Compound & Space group & Case & Functional & Remark & Result & experimental value \\
\hline
MgP₄Si₂Zn & I4̄, No. 82 & Zn 2p3/2 core level & HSE & - & core-level-to-VBM binding energy difference 1018.11 eV & - \\
CMoNTa & P3m1, No. 156 & ordered, space group P3m1, 6% unlike pairs & vdW-DF2 & doubtful: it includes the strain energy of another functional's geometry & energy relative to the P3m1 ordering with 12% unlike pairs 8.888 meV per atom & - \\
Cl₂CsF₂In & P4/mmm, No. 123 & - & r2SCAN+rVV10 & - & enthalpy of formation -2.40 eV atom⁻¹ & - \\
GaSc₃(101̄0) & P6₃/mmc, No. 194 & thickness t = 10.7 Å & r²SCAN & - & workfunction 3.24 eV & - \\
FeO₈TaTi₂ & Pmma, No. 51 & - & r2SCAN+U & - & shear modulus μ 59 GPa; E 158 GPa & - \\
MoS₈Ta₄ & P3̄m1, No. 164 & - & r2SCAN+rVV10 & - & shortest Ta–S distance 2.46 Å; shortest Mo–S distance 2.49 Å & - \\
manganese silicon nitride & P6₃/mmc, No. 194 & - & HSE & not the ground state & volume per atom 10.0 A^3/atom & MnSiN2 (Pna21): volume 10.83 Å³/atom (diffraction) \\
sodalite-type C4A3 & - & V_{O}, Wyckoff site 2a, x = 0, y = 0, z = 0 & DD-RSH-CAM & further charges may be stable & (+2/+1) level relative to the valence band maximum 3.50 eV; (+2/+1) level's depth below the conduction band minimum 4.48 eV; (+1/0) level relative to the valence band maximum 5.46 eV; (+1/0) level's depth below the conduction band minimum 2.52 eV & - \\